Within r2SCAN, rock salt RbF (space group Fm3̄m) is found to have a calculated direct band gap of 6.48 eV. Experimentally, it has a band gap of 10.0 eV (approximate value). β′-MoO₃ (space group P2₁/c) was studied in r2SCAN+rVV10 (remark: without LO-TO splitting), where its ω_max(Γ) equals 1021 cm⁻¹. In the lab, MoO3 (alpha, orthorhombic layered, Pnma) shows a highest zone-centre phonon of 992 cm⁻¹ (300 K, micro-Raman). Within PBEsol, chalcopyrite InCuS₂ (space group I4̄2d) is found to have an a-axis length of 5.485 Å, a unit-cell parameter c of 11.05 Å, a theoretical density of 4.843 g/cm^3 and an average nearest-neighbor distance ⟨dNN⟩ of 2.335 Å. In experiments on it, a = 5.523, c = 11.12 Å and the density is 4.75 g/cm³ (chalcopyrite). Within r2SCAN with spin-orbit coupling, self-consistent, NiCo₄Y (space group P6/mmm) is found to have a magnetic anisotropy constant K (r²SCAN, self-consistent) of 4.85 MJ/m³ and a self-consistent r2SCAN magnetic anisotropy energy per magnetic atom of 0.497 meV. Within PBE+D4, an atomically thin sheet of AgI-IV (number of layers: 1) is found to have a cleavage energy of 0.31 J m-2. Within HSE06, CuTlBr₄ (space group P4/m) is found to have a calculated direct band gap of 0.72 eV. defect chalcopyrite Ga₂ZnS₄ was studied in r2SCAN, where its a-axis length equals 5.307 Å, its unit-cell parameter c equals 10.39 Å, its theoretical density equals 3.781 g/cm^3, its average nearest-neighbor distance ⟨dNN⟩ equals 2.292 Å, its shortest Ga–neighbor distance in the first coordination shell equals 2.284 Å and its longest center-to-vertex distance in the Ga coordination polyhedron equals 2.288 Å. Measurements on Ga2ZnS4 (I-4) find a = 5.274, c = 10.44 Å (thiogallate) and a density of 3.8 g/cm³ (defect chalcopyrite, structure assignment uncertain). Within PBE, HgZn2Se2Te (space group P3m1) (remark: without LO-TO splitting) is found to have an ω_max(Γ) of 212 cm⁻¹. V₃Mg₂N₅ (space group P1̄) (non-spin-polarized) was studied in r2SCAN, where its formation energy equals -1.13 eV/atom. Within r2SCAN, LuScIr2 (space group Fm-3m) is found to have a formation energy of -1.04 eV/atom. Within r2SCAN, from the optical spectrum, Al₁₈W₂Hf₂Th (space group Fd3̄m) is found to have a plasma frequency of the conduction electrons of 1.86 eV. Within PBEsol, Pd₅Ca (space group P6/mmm) is found to have an a-axis length of 5.257 Å, a unit-cell parameter c of 4.385 Å, a theoretical density of 9.052 g/cm^3 and an average nearest-neighbor distance ⟨dNN⟩ of 2.709 Å. Measurements on it find a = 5.147, c = 4.224 Å (diffraction). Within r2SCAN, Al₃Ti₄ (space group P6/mmm) is found to have a theoretical density of 4.00 g/cm^3, an energy relative to competing phases of 5 meV/atom, an E_coh of 4.61 eV/atom and a DOS at the Fermi level of 0.51 per eV per atom. HfRh3 (space group Pm-3m) (-1.2% biaxial strain in the (001) plane) was studied in r2SCAN, where its D(E) averaged from about 0.2 eV below to about 0.2 eV above EF equals 0.789 states/eV per atom, its average Fermi velocity equals 4.702 10⁵ m/s, its orientationally averaged unscreened plasma frequency equals 6.167 eV, its ħω_p,ab equals 6.233 eV, its ħω_p,c equals 6.031 eV and its directionally averaged resistivity–mean free path product equals 7.343 10⁻¹⁶ Ω m². Within r2SCAN, NiSrNa₂F₆ (space group Pc) is found to have a theoretical density of 3.93 g/cm^3, an energy relative to competing phases of 27 meV/atom and an E_coh of 4.51 eV/atom. Within PBEsol, Pt2Si (space group I4/mmm) (at 6 GPa) is found to have a product of resistivity and electron mean free path in the ab plane of 17.22 10⁻¹⁶ Ω m² and a ρ0λ along c of 6.086 10⁻¹⁶ Ω m². Within r2SCAN+rVV10, ThTeSe (space group Pnma) is found to have a theoretical density of 8.66 g/cm^3, an energy relative to competing phases of -86 meV/atom and an E_coh of 5.67 eV/atom. Within vdW-DF-C09, LiKTe (space group P4/nmm) (at 4 gigapascals) is found to have an average volume per atom of 25.5 A^3/atom. Experimentally, LiKTe (P4/nmm) at ambient pressure has a volume of 30.12 Å³/atom (diffraction). FeCu₂GeTe₄ (space group I4̄2m) was studied in r2SCAN, where its net magnetization equals 0.00 μ_B/atom. Within PBE+D3(BJ), GaCuO₂ (space group P3m1) ((0001)-plane biaxial strain: +0.5%) is found to have an average volume per atom of 11.7 A^3/atom. Experimentally, unstrained GaCuO2 (R-3m) has a volume of 11.32 Å³/atom (diffraction). Within r2SCAN, VLi₃S₄ (space group P4̄3m) is found to have an average volume per atom of 26.1 A^3/atom. Zr₂K₂S₅ (space group C2/m) was studied in r2SCAN+rVV10, where its formation energy equals -1.76 eV/atom. MgCaTe₂ (space group P4/nmm) was studied in r2SCAN+rVV10, where its average volume per atom equals 29.1 A^3/atom. Within r2SCAN, La2CSe (space group R-3m) is found to have a theoretical density of 6.15 g/cm^3, an energy relative to competing phases of 57 meV/atom and an E_coh of 5.73 eV/atom.